Benchmark for α-Li2IrO3 (C2/m)

Band gap. Calculations give 1.51 eV with HSE, 2.34 eV with PBE0, 0.47 eV with r2SCAN+rVV10, 0.00 eV with GGA-PBEsol, 1.95 eV with HISS+SOC, 0.00 eV with vdW-DF-cx, 0.25 eV with GGA-PBE, 0.00 eV with vdW-DF3-opt2, 0.00 eV with rev-vdW-DF2, 1.97 eV with B3LYP, 1.23 eV with HSE06+D3, 0.00 eV with PBE+D3, 0.46 eV with r²SCAN and 0.00 eV with DFT-LDA. In the lab it is 0.34 eV (optical conductivity onset).

Bulk modulus. Calculations give 134 GPa with r²SCAN, 134 GPa with r2SCANh, Reuss's bound, as under hydrostatic pressure, 112 GPa with r2SCAN0, 125 GPa with B3LYP, 128.1 GPa with GGA-PBEsol, 100 GPa with HSE, 107 GPa with BLYP, 140 GPa with r2SCANh, 111 GPa with revPBE, 105 GPa with PBEsol, Reuss's bound at 300 K, on the crystal relaxed again in that, 103 GPa with vdW-DF2, Reuss's bound, as under hydrostatic pressure, 119 GPa with GGA-PBE, 101 GPa with PBE0 and 119 GPa with AM05, Reuss's bound, as under hydrostatic pressure. Measurements give 106 GPa (single crystal, synchrotron single-crystal XRD to 3.8 GPa).

Highest zone-center phonon (calculated without LO-TO splitting). Calculations give 625 cm⁻¹ with r²SCAN, 672 cm⁻¹ with AM05, 651 cm⁻¹ with GGA-PBE, 575 cm⁻¹ with BEEF-vdW, 617 cm⁻¹ with GGA-PBEsol, 586 cm⁻¹ with optB88-vdW, 629 cm⁻¹ with BLYP, 635 cm⁻¹ with r2SCAN+D3, 633 cm⁻¹ with r2SCAN, harmonic, 627 cm⁻¹ with revPBE+D3, 636 cm⁻¹ with DFT-LDA, 575 cm⁻¹ with rVV10, 631 cm⁻¹ with r2SCAN+rVV10 and 626 cm⁻¹ with HSE. In the lab it is 640 cm⁻¹ (powder, micro-Raman).